When InCaBaN in Cmcm, orthorhombic is calculated with r2SCAN+rVV10, the formation energy relative to the convex hull is 50 meV per atom, the crystal binding energy relative to isolated atoms is 3.73 eV/atom, the density of states at the Fermi level is 0.33 per eV per atom, the bare Sommerfeld coefficient is 3.16 mJ/(mol K²) and the mass density is 4.81 g/cm^3.

We ran r2SCAN+rVV10 on titanium tritelluride (TiTe3) in P2_1/m, monoclinic and found that its formation energy relative to the convex hull is 40 meV per atom, its crystal binding energy relative to isolated atoms is 3.69 eV/atom, its density of states at the Fermi level is 0.34 per eV per atom, its bare Sommerfeld coefficient is 3.20 mJ/(mol K²), its mass density is 6.56 g/cm^3 and its formation energy with SOC is -0.581 eV/atom.

When Y3BiSe2 in P-3m1 is calculated with r2SCAN+rVV10, the formation energy relative to the convex hull is 22 meV per atom, the crystal binding energy relative to isolated atoms is 5.22 eV/atom, the density of states at the Fermi level is 0.39 per eV per atom, the bare Sommerfeld coefficient is 5.46 mJ/(mol K²), the mass density is 6.75 g/cm^3 and the formation energy with SOC is -1.711 eV/atom.

When Zn2Ga3Al2 in Immm is calculated with r2SCAN, the formation energy relative to the convex hull is 100 meV per atom, the crystal binding energy relative to isolated atoms is 2.56 eV/atom, the density of states at the Fermi level is 0.30 per eV per atom, the bare Sommerfeld coefficient is 4.90 mJ/(mol K²) and the mass density is 5.44 g/cm^3.

When amorphous C–H (86 at.% C and 14 at.% H, 2.165 g/cc) is calculated with r2SCAN+rVV10 (remark: a learned potential made the glass), the vibrational entropy (300 K) is 0.646 k_B per atom and the zero-point energy per atom is 186 meV per atom.

We ran r2SCAN on InMg2AgS4 in Cm, monoclinic and found that its vib. entropy (50 K) is 40.0 J/(mol K), its vib. entropy (100 K) is 94.4 J/(mol K), its vib. entropy (200 K) is 188.0 J/(mol K), its vib. entropy (298 K) is 256.0 J/(mol K), its vib. entropy (600 K) is 388.0 J/(mol K) and its vib. entropy (1000 K) is 488.0 J/(mol K).

We ran r2SCAN+rVV10 on amorphous Ta0.51Al0.49O2.01 (remark: a learned potential made the glass) and found that its vibrational entropy (300 K) is 2.10 k_B per atom and its zero-point energy per atom is 80.1 meV per atom.

We ran r2SCAN+rVV10 on amorphous Al60Hf28Si12 oxynitride with 44% N (remark: a learned potential made the glass) and found that its vibrational entropy (300 K) is 1.79 k_B per atom and its zero-point energy per atom is 87.0 meV per atom.

We ran r2SCAN+rVV10 on amorphous Ga0.5In0.27Sn0.23O1.615 (remark: a learned potential made the glass) and found that its vibrational entropy (300 K) is 2.41 k_B per atom and its zero-point energy per atom is 67.7 meV per atom.

When Ca2Au4InAl3 in P-4m2 is calculated with r2SCAN, the formation energy relative to the convex hull is 24 meV per atom, the crystal binding energy relative to isolated atoms is 3.75 eV/atom, the density of states at the Fermi level is 0.38 per eV per atom, the bare Sommerfeld coefficient is 9.1 mJ/(mol K²), the mass density is 8.41 g/cm^3 and the formation energy with SOC is -0.673 eV/atom.

We ran r2SCAN on InZr4Ge in P4/mcc, tetragonal and found that its formation energy relative to the convex hull is 61 meV per atom, its crystal binding energy relative to isolated atoms is 5.36 eV/atom, its density of states at the Fermi level is 0.77 per eV per atom, its bare Sommerfeld coefficient is 10.92 mJ/(mol K²) and its mass density is 7.12 g/cm^3.

We ran r2SCAN on Co12Ca2As7 in P-6, hexagonal and found that its formation energy relative to the convex hull is 44 meV per atom, its crystal binding energy relative to isolated atoms is 4.16 eV/atom, its density of states at the Fermi level is 0.26 per eV per atom, its bare Sommerfeld coefficient is 12.8 mJ/(mol K²) and its mass density is 7.79 g/cm^3.

We ran r2SCAN+U on V6O7F5 in C2, monoclinic and found that its formation energy relative to the convex hull is 29 meV per atom, its density of states at the Fermi level is 0.21 per eV per atom, its bare Sommerfeld coefficient is 9.0 mJ/(mol K²) and its mass density is 4.40 g/cm^3.

We ran r2SCAN on Al2CuNi3Zr2 in P3m1, trigonal and found that its formation energy relative to the convex hull is 0.0 meV per atom, its crystal binding energy relative to isolated atoms is 5.14 eV/atom, its density of states at the Fermi level is 0.36 per eV per atom, its bare Sommerfeld coefficient is 6.88 mJ/(mol K²) and its mass density is 6.73 g/cm^3.

We ran r2SCAN on IrCa2Ge3 in Fmmm, orthorhombic and found that its formation energy relative to the convex hull is 66 meV per atom, its crystal binding energy relative to isolated atoms is 4.45 eV/atom, its density of states at the Fermi level is 0.54 per eV per atom, its bare Sommerfeld coefficient is 7.56 mJ/(mol K²), its mass density is 6.10 g/cm^3 and its formation energy with SOC is -0.627 eV/atom.

When Cu3Al with 2 of 6 Al atoms replaced by Bi is calculated with r2SCAN (remark: it fails the test of stability), the volume change vs. the unreacted elements is -7.28 %, the enthalpy of formation is -0.0287 eV/atom and the energy relative to competing phases is 0.10 eV/atom.

We ran r2SCAN on FeB-type hafnium monosilicide (HfSi) and found that its vib. entropy (50 K) is 4.0 J/(mol K), its vib. entropy (100 K) is 15.4 J/(mol K), its vib. entropy (200 K) is 37.2 J/(mol K), its vib. entropy (298 K) is 53.6 J/(mol K), its vib. entropy (600 K) is 86.2 J/(mol K) and its vib. entropy (1000 K) is 111.2 J/(mol K).

When Ca5P3O12Br in P6_3/m, hexagonal is calculated with r2SCAN, the isochoric heat capacity CV at T = 50 K is 67 J/(mol K), the isochoric heat capacity CV at T = 100 K is 176 J/(mol K), the isochoric heat capacity CV at T = 200 K is 302 J/(mol K), the isochoric heat capacity CV at T = 298 K is 370 J/(mol K), the isochoric heat capacity CV at T = 600 K is 464 J/(mol K) and the isochoric heat capacity CV at T = 1000 K is 500 J/(mol K).

In experiments on MgB2 (P6/mmm), the linear thermal expansion coefficient is 8.3 10⁻⁶/K (298 K, approximate value), the linear thermal expansion coefficient is 5.4 10⁻⁶/K (in the basal plane, 250 K, neutron powder diffraction), the linear thermal expansion coefficient is 11.4 10⁻⁶/K (along c, 250 K, neutron powder diffraction) and the heat capacity is 11.43 cal/(mol K) (293 K). When AlB2-type magnesium diboride (MgB2) in P6/mmm, hexagonal is calculated with PBEsol, the lowest q = 0 optical phonon frequency ν_opt (minus sign if imaginary) is 341.3 cm⁻¹, the average linear thermal expansion coefficient at room temperature is 8.391 ppm/°C, the linear thermal expansion coefficient perpendicular to the c axis at room temperature is 5.741 ppm/°C, the linear thermal expansion coefficient parallel to the c axis at room temperature is 13.69 ppm/°C, the thermodynamic Grüneisen parameter γth at room temperature is 1.301 and the heat capacity Cp at room temperature is 49.50 J/(mol K).

When CuRu5Nb6 in Immm, orthorhombic is calculated with r2SCAN, the formation energy relative to the convex hull is 102 meV per atom, the crystal binding energy relative to isolated atoms is 6.34 eV/atom, the density of states at the Fermi level is 0.90 per eV per atom, the bare Sommerfeld coefficient is 25.4 mJ/(mol K²) and the mass density is 9.96 g/cm^3.

When GaAuY in P6_3/mmc, hexagonal is calculated with r2SCAN, the formation energy relative to the convex hull is 36 meV per atom, the crystal binding energy relative to isolated atoms is 4.35 eV/atom, the density of states at the Fermi level is 0.40 per eV per atom, the bare Sommerfeld coefficient is 2.85 mJ/(mol K²), the mass density is 9.46 g/cm^3 and the formation energy with SOC is -0.912 eV/atom.

When Rh2FeHf3 in P4/mmm, tetragonal (+2.4% biaxial strain in the (001) plane, other dimensions held) is calculated with PBEsol+DMFT, the electronic specific heat coefficient is 26.346 mJ/(mol K²).

When CoFe2Cr in I-4m2, tetragonal is calculated with PBEsol+DMFT, the electronic specific heat coefficient is 23.644 mJ/(mol K²).

We ran PBEsol+DMFT on the (0001) surface of manganese (Mn) in P6_3/mmc, hexagonal (15.9 Å film) and found that its electronic specific heat coefficient is 4.671 mJ/(mol K²).